DFT results

compound  space group  system  method  remark  result  experiment
potassium(110) on top of TaN-terminated tantalum nitride (11−21) (ε-TaN structure)  -  -  r2SCAN+rVV10  -  work of separation 0.870 J/m²; work of adhesion (at most twice the metal's surface energy) 0.265 J/m²; contact angle 0 degrees; spacing 2.36 Å  -
CuGaY  Pnma  -  r2SCAN  -  permittivity at 633 nm (ε1) -6.1; permittivity at 633 nm (ε2) 13  -
NaTlHg2Cl8  P-1  -  r2SCAN+rVV10  -  field gradient Vzz (Na) -0.55 ×10²¹ V/m²; field gradient's asymmetry (Na) 0.86; quadrupole coupling size (Na) 1.38 MHz; highest NQR line (Na) 0.768 MHz; field gradient Vzz (Tl) 38.1 ×10²¹ V/m²; field gradient's asymmetry (Tl) 0.17  -
ordered Mg<sub>0.5</sub>Hg<sub>0.5</sub>S  P3m1  +2.25% uniaxial strain along [1-100], other dimensions held  r2SCAN  without LO-TO splitting  highest zone-center phonon 349 cm⁻¹  -
AsMn<sub>2</sub>Te<sub>2</sub>  R-3m  -  r2SCAN+rVV10  -  interband ε2 (0.5 eV) 67; interband ε2 (0.75 eV) 37; interband ε2 (1 eV) 29; interband ε2 (1.25 eV) 22; interband ε2 (1.5 eV) 19; interband ε2 (2 eV) 13  -
CaMgS2  P4/mmm  +2.4% biaxial strain in the (001) plane  HSE06  -  volume 21.3 Å³ per atom  -
C10H18N2O2  P-1  -  r2SCAN+rVV10  -  energy above hull 214 meV/atom; cohesive energy 4.36 eV/atom; density 1.21 g/cm³  -
BaCo2(PO4)2  R-3  -  HSE06  -  sizes of the largest moments within atomic spheres (Co) 2.64 μB  -
PdPtSi  P4/nmm  -  MS-B86bl  -  density of states within about 0.4 eV of the Fermi level 0.232 states/eV per atom  -
H<sub>2</sub>I<sub>4</sub>NdPr  P-6m2  -  r2SCAN+rVV10 shifted to the HSE06 gap  -  refractive index at 589 nm (across c) 2.41; refractive index at 589 nm (along c) 2.38  -
S<sub>6</sub>TiZr<sub>2</sub>  C2/m  -  r2SCAN+rVV10  -  mean Bader basin volume (Zr) 12.2 Å³; mean Bader basin volume (Ti) 8.9 Å³; mean Bader basin volume (S) 27.0 Å³  -
I4/m Ti4O5(101) on R-3m B6P(10-11)  -  -  r2SCAN+rVV10 with HSE06 band edges  this method failed a lab check: a barrier's change between two metals on one substrate  electron barrier 1.66 eV; hole barrier 1.54 eV  -
PuBe13  Fm-3c  -  r2SCAN  -  formation energy -0.14 eV per atom  formation enthalpy -0.112 eV/atom (298 K)
K4Au6S5  P-62c  -  r2SCAN+rVV10  -  energy above hull 0.0 meV/atom; cohesive energy 3.50 eV/atom; density 6.42 g/cm³; formation energy with spin-orbit coupling -0.692 eV/atom  -
reidite (O<sub>4</sub>SiZr)  -  Au-on-Zr substitution, 1 in 8  SCAN+rVV10  -  calculated widest gap near the Fermi level 2.991 eV; calculated gap between filled and empty levels 0.438 eV  undoped O4SiZr (I41/amd): band gap 7.1 eV (estimate from synchrotron-excited luminescence spectra)
Bi<sub>2</sub>Ga<sub>3</sub>In<sub>8</sub>  C2/m  -  r2SCAN  -  width of hyperbolic range 0.00 eV; mean interband ε2 from 800 to 2500 nm 99  -
NaCl-type NpTe  -  -  r2SCAN+rVV10  -  unscreened plasma energy of free electrons 2.88 eV; lowest plasmon 11.52 eV; plasmonic quality −ε1/ε2 at 633 nm 0.05; sunlight absorbed by an opaque piece 54 %; daylight through a 10 nm film 51 %; mean interband ε2 from 800 to 2500 nm 20  -
GeTi<sub>2</sub>  P6<sub>3</sub>/mmc  on the lattice of Ti2Sn  LDA  -  density of states within about 0.2 eV of the Fermi level 0.650 states/eV per atom; largest spin moment on one atom 0.000 μB  -
Ho3Ag3Ga8  Immm  -  r2SCAN  -  absorption of a small sphere in water (400 to 700 nm) 10 μm²/μm³; absorption of a small sphere in water (700 to 1350 nm) 3.6 μm²/μm³  -
BiCs<sub>3</sub>Te<sub>6</sub>Tm<sub>2</sub>  C2/m  -  HSE06  4f levels left out  calculated least direct gap 2.90 eV  -
Ge<sub>3</sub>O<sub>8</sub>Sr<sub>2</sub>  C2/m  XPS Ge 3d signal, reference: germanium, in space group 227  r2SCAN  -  binding energy from the valence band top 28.81 eV; binding energy shift -0.55 eV; initial state part of the shift -1.60 eV; screening part of the shift 1.04 eV  -
Ga<sub>2</sub>O<sub>5</sub>Ti  P2<sub>1</sub>  -  r2SCAN  -  bulk over shear modulus 2.59; longitudinal sound speed 7.74 km/s; transverse sound speed 3.91 km/s; mean sound speed 4.38 km/s; Debye temperature 586 K; minimum lattice thermal conductivity 1.7 W/(m K)  -
Co<sub>2</sub>Fe<sub>3</sub>Ni<sub>2</sub>Pt  Fmmm  -  r2SCAN  doubtful: it relaxed to a cell whose proportions differ from the given one's by over 8%  volume 11.9 Å³ per atom  -
AmBaCl<sub>6</sub>  R-3  -  r2SCAN+rVV10  One compound that might be among its lowest competing phases, Ba4Am3Cl16 (structure by analogy, space group R-3, with 46 atoms in its primitive cell), went uncalculated, so the energy above the hull may be too low  energy above hull 110 meV/atom  -